PBE predicts that tetragonal Sr2HfTiO6 in I4/m, No. 87 has a lattice constant a of 5.660 Å, a c-axis length of 8.116 Å, a mass density of 6.355 g/cm^3, an average nearest-neighbor distance of 2.118 Å and a shortest interatomic distance of 1.978 Å.

r2SCAN predicts that Cs2AgSbCl6 double perovskite (under an applied pressure of 4 GPa) has an electron effective mass m* of 0.36 m0.

DD-r²SCANH with spin-orbit coupling predicts that molybdenite (MoS2) in P63/mmc, No. 194 has a computed E_gap of 1.43 eV.

r²SCAN+rVV10 predicts that trigonal BaCd2P2 in P-3m1, No. 164 has a computed E_gap of 1.14 eV. Experimentally, it has a band gap of 1.46 eV (powder, photoluminescence).

r2SCAN predicts that δ′-NbN in P63/mmc (+2% biaxial strain in the (0001) plane, other dimensions held) has a computed E_gap of 0.00 eV. When unstrained NbN (Fm-3m) is measured, the band gap is 0 eV (a metal, no gap).

VASP (PBEsol with hybrid band edges) predicts that WS2, doped with 10^18.5 cm⁻³ Ta, grown at 800 °C with anion share 1 has a common logarithm of the number of holes per cubic centimeter of 17.21 and a chemical-potential supersaturation of -0.607 eV.

LDA gives tetragonal ordered Ga0.5Al0.5Cl2 in I41/a, No. 88 a 1/α at 30.4 nm (TDDFT) of 161.9 nm, a 1/α at 58.4 nm (TDDFT) of 13.7 nm, a reflectance at a wavelength of 30.4 nm from time-dependent density functional theory of 0.23 %, a reflectance at a wavelength of 58.4 nm from time-dependent density functional theory of 7.0 % and an attenuation length at λ = 30.4 nm normalized to its value at λ = 58.4 nm of 11.8.

HSE06 gives tetragonal CaBeO2 in I-42d, No. 122 a computed direct band gap of 6.74 eV.

r²SCAN+rVV10 predicts that orthorhombic NbSnSb in Fmmm, No. 69 has a net magnetic moment μ of 0.00 μ_B/atom.

r2SCAN gives hexagonal Li2Fe3Ni9P7 in P-6, No. 174 a maximum local moment m_max of 2.57 μB, a μ_0M_s of 0.00 T, an abs((N_↑ − N_↓)/(N_↑ + N_↓)) at EF of 0.0 % and an E(lowest non-FM order) − E(FM) of -39.2 meV per magnetic atom.

r2SCAN predicts that monoclinic TbTl9 in P2/m, No. 10 has a formation enthalpy of -0.07 eV atom⁻¹.

optB86b-vdW predicts that a two-dimensional crystal of 2H-WTe2 (layer count 2) has an energy of cleavage of 0.42 J/m².

r2SCAN gives Pd2AgAu in I4/mmm a mass density of 13.37 g/cm^3, an energy above the lowest-energy combination of other phases of 11 meV per atom, an E_coh of 3.72 eV atom⁻¹ and a DOS at EF of 0.43 per eV per atom.

HSE06 gives SrCaICl3 in P21 a computed E_gap of 5.14 eV.

PET-MAD-S 1.6 (machine-learned potential) gives Nb2AsP in P-6m2 a lowest Γ-point phonon frequency excluding acoustic modes (imaginary reported as negative) of 200.6 cm^-1.

r2SCAN gives tetragonal ZrGeSb in P4/nmm, No. 129 a volume of 21.2 Å³ per atom.

HSEsol predicts that monoclinic ordered CuTe0.5S1.5 in Cc, No. 9 has a computed E_gap of 1.74 eV.

r²SCAN+rVV10 predicts that NaSc2InS4 in P2/m has a mass density of 3.47 g/cm^3 and an E_coh of 4.81 eV atom⁻¹.

r2SCAN predicts that rhombohedral KRu(CO3)2 in R-3, No. 148 has a formation enthalpy of -1.45 eV atom⁻¹.

r²SCAN+rVV10 predicts that tetragonal HfF4 in I4/mmm, No. 139 has a mass density of 6.57 g/cm^3, an energy above the lowest-energy combination of other phases of 145 meV per atom and an E_coh of 6.02 eV atom⁻¹. In experiments on HfF4 (C2/c), the cohesive energy is 5.97 eV per atom (heats of formation). In experiments on HfF4 (monoclinic, C2/c), the density is 7.13 g/cm³.

r2SCAN predicts that CaLuScO4 in Pmc21 has a mass density of 6.16 g/cm^3, an energy above the lowest-energy combination of other phases of 28 meV per atom and an E_coh of 6.77 eV atom⁻¹.

PBE predicts that tetragonal Co2ZrSi2 in I4/mmm, No. 139 (remark: doubtful: it includes the strain energy of another functional's geometry) has a formation enthalpy of -0.81 eV atom⁻¹.

r²SCAN+rVV10 predicts that hexagonal Cs2KAs in P63/mmc, No. 194 has a modulus of rigidity (G) of 7 GPa and an elastic modulus (E) of 18 GPa.

r²SCAN+U gives FeAsF6 in R3 a formation enthalpy of -2.29 eV atom⁻¹.